Simulation summary

At the HSE06 level, Cs2MoOBr5 in I4mm (on the lattice of Cs2MoOCl5) shows a lowest optical phonon at the zone centre (negative if imaginary) of 16.29 cm⁻¹. According to HSE06, HfNb2N in P4/nmm (+3% biaxial strain in the (001) plane, other dimensions held) has a lowest optical phonon at the zone centre (negative if imaginary) of 73.61 cm⁻¹. At the LDA level, cinnabar-type mercury selenide in P3221 (at 0.5 GPa) shows a lowest optical phonon at the zone centre (negative if imaginary) of 29.97 cm⁻¹. At the r2SCAN level, Na2Pb2Se3 in C2/m shows a lowest optical phonon at the zone centre (negative if imaginary) of 32.76 cm⁻¹, a mean electronic relative permittivity of 6.648 and a long-wavelength refractive index (mean over directions) of 2.578. At the PBEsol level, Zr3Rh2AuAl3 in P-62m shows a lowest optical phonon at the zone centre (negative if imaginary) of 102.8 cm⁻¹, a resistivity from phonons at 300 K (in the basal plane) of 178.4 μΩ cm, a resistivity from phonons at 300 K (along c) of 14.00 μΩ cm, an electron-phonon coupling constant λ of 0.276 and an electrons' mean free path at 300 K of 10.01 nm. At the N12 level, γ-tellurium dioxide (+4.5% shear strain between [010] and [001]) shows a lowest optical phonon at the zone centre (negative if imaginary) of 57.21 cm⁻¹, a mean electronic relative permittivity of 4.719 and a long-wavelength refractive index (mean over directions) of 2.172. In experiments on unstrained TeO2 (P41212), the refractive index is 2.27 (at 633 nm). In experiments on unstrained TeO2 (alpha, tetragonal paratellurite, P41212), the electronic permittivity is 5.38 (single crystal, along c, 300 K, FT-IR reflectance). According to PBEsol, KPdS6Br in P312 has a lowest optical phonon at the zone centre (negative if imaginary) of -286.3 cm⁻¹. At the r2SCAN level, Mg2CdZnO4 in P3m1 (-1.2% biaxial strain in the (0001) plane) shows a lowest optical phonon at the zone centre (negative if imaginary) of 47.64 cm⁻¹. According to PBEsol, SnPbGe4S2Te4 in Cm has a lowest optical phonon at the zone centre (negative if imaginary) of 41.08 cm⁻¹. At the r2SCAN level, B1 strontium oxide (+1.2% biaxial strain in the (110) plane) shows a lowest optical phonon at the zone centre (negative if imaginary) of 191.0 cm⁻¹. According to r2SCAN, CoAlSi in P21/m has a lowest optical phonon at the zone centre (negative if imaginary) of 193.7 cm⁻¹. At the rVV10 level, C8H7BrO2Ru in P-1 shows a lowest optical phonon at the zone centre (negative if imaginary) of 35.08 cm⁻¹. According to r2SCAN, SrPbO2 in Pmmn (on the lattice of SrSnO2) has a lowest optical phonon at the zone centre (negative if imaginary) of 22.96 cm⁻¹, a mean electronic relative permittivity of 4.570 and a long-wavelength refractive index (mean over directions) of 2.138. At the PBEsol level, In7As2Sb5 in R3m shows a lowest optical phonon at the zone centre (negative if imaginary) of 20.36 cm⁻¹. According to PBEsol, Ni4CuAl3 in P4/mmm has a lowest optical phonon at the zone centre (negative if imaginary) of 116.4 cm⁻¹, a resistivity from phonons at 300 K (in the basal plane) of 6.646 μΩ cm, a resistivity from phonons at 300 K (along c) of 8.259 μΩ cm, an electron-phonon coupling constant λ of 0.223 and an electrons' mean free path at 300 K of 14.80 nm. According to PBEsol, CsLaLuF7 in Amm2 has a lowest optical phonon at the zone centre (negative if imaginary) of 41.34 cm⁻¹, a mean electronic relative permittivity of 2.350 and a long-wavelength refractive index (mean over directions) of 1.533. According to PBEsol+D3(BJ)-ATM, K3H2Br in P-3m1 has a lowest optical phonon at the zone centre (negative if imaginary) of 67.23 cm⁻¹, a mean electronic relative permittivity of 2.836, a long-wavelength refractive index (mean over directions) of 1.684 and a birefringence (extraordinary less ordinary index) of 0.004. At the HSE06 level, Ti2WIn in P4/mmm shows a lowest optical phonon at the zone centre (negative if imaginary) of 120.8 cm⁻¹. At the PBEsol level, K2Li2PtO4 in C2/m (+0.5% uniaxial strain along [001]) shows a lowest optical phonon at the zone centre (negative if imaginary) of 84.73 cm⁻¹. According to r2SCAN, Zn3Be3Se5Te in P3m1 has a lowest optical phonon at the zone centre (negative if imaginary) of 38.40 cm⁻¹. According to HSE06, YZrIr2Al in I-4m2 (-2.4% uniaxial strain along [001]) has a lowest optical phonon at the zone centre (negative if imaginary) of 85.20 cm⁻¹. At the HSE06 level, YRu2Ga2C in P4/mmm shows a lowest optical phonon at the zone centre (negative if imaginary) of 106.5 cm⁻¹. According to PET-MAD-S 1.6 (machine-learned potential), Ti2Ir in I4/mcm has a lowest optical phonon at the zone centre (negative if imaginary) of 66.43 cm⁻¹. At the r2SCAN level, In2Ga3P3As2 in R3m (+0.5% biaxial strain in the (11-20) plane) shows a lowest optical phonon at the zone centre (negative if imaginary) of 40.08 cm⁻¹. At the r2SCAN level, SrCu in R-3m (-3% uniaxial strain along [0001]) shows a lowest optical phonon at the zone centre (negative if imaginary) of 71.20 cm⁻¹. According to r2SCAN, LaSi2NbO8 in I-4m2 has a lowest optical phonon at the zone centre (negative if imaginary) of 90.31 cm⁻¹, a mean lattice thermal conductivity at 300 K of 3.367 W/(m K), a lattice thermal conductivity across the c axis at 300 K of 3.136 W/(m K), a lattice thermal conductivity along the c axis at 300 K of 3.830 W/(m K) and a mean lattice thermal conductivity at 300 K with a single isotope of each element of 3.371 W/(m K). According to BLYP, SrCu2Te2 in I4/mmm (+2.4% uniaxial strain along [100]) has a lowest optical phonon at the zone centre (negative if imaginary) of -31.04 cm⁻¹. According to PBEsol, LaZn2SbAs in P4/nmm has a lowest optical phonon at the zone centre (negative if imaginary) of 18.79 cm⁻¹. At the HSE06 level, TaRhCo in P63/mmc shows a lowest optical phonon at the zone centre (negative if imaginary) of 74.31 cm⁻¹. At the PBEsol level, BaCu2S2 in I4/mmm (-1.5% uniaxial strain along [110]) shows a lowest optical phonon at the zone centre (negative if imaginary) of 69.92 cm⁻¹. At the PET-OMat-S+D3(BJ) (machine-learned potential) level, bismuthinite (bismuth(III) sulfide) (-0.8% uniaxial strain along [001]) shows a lowest optical phonon at the zone centre (negative if imaginary) of 35.90 cm⁻¹. At the PBEsol level, Ti3Au in P4/mmm (+2% biaxial strain in the (001) plane) shows a lowest optical phonon at the zone centre (negative if imaginary) of 106.5 cm⁻¹.